Mo2SSe3 (P3m1) was studied in rev-vdW-DF2, where its average volume per atom equals 19.8 Å3/atom. Within r2SCAN+rVV10, CdAlSbPo (R3m) is found to have an average volume per atom of 32.9 Å3/atom. TiSiP (P4/nmm) (+0.5% axial strain in the [110] direction) was studied in DFT (r2SCAN), where its average volume per atom equals 14.8 Å3/atom. Hf2BSe (R3m) was studied in hybrid DFT (HSE06), where its average volume per atom equals 16.9 Å3/atom. Within DFT (r2SCAN), Zn2PtBa (R3m) is found to have an average volume per atom of 24.2 Å3/atom. PdLiKF6 (P312) was studied in DFT (r2SCAN), where its average volume per atom equals 15.1 Å3/atom. Measurements on P2Te3O11 (P21/c) find a volume of 13.78 Å³/atom (diffraction). Within DFT (r2SCAN), P2Te3O11 (P21/c) is found to have an average volume per atom of 14.1 Å3/atom. In the lab, HgTl4I6 (P4/mnc) shows a volume of 37.56 Å³/atom (diffraction). Within r2SCAN+rVV10, HgTl4I6 (P4/mnc) is found to have an average volume per atom of 36.7 Å3/atom.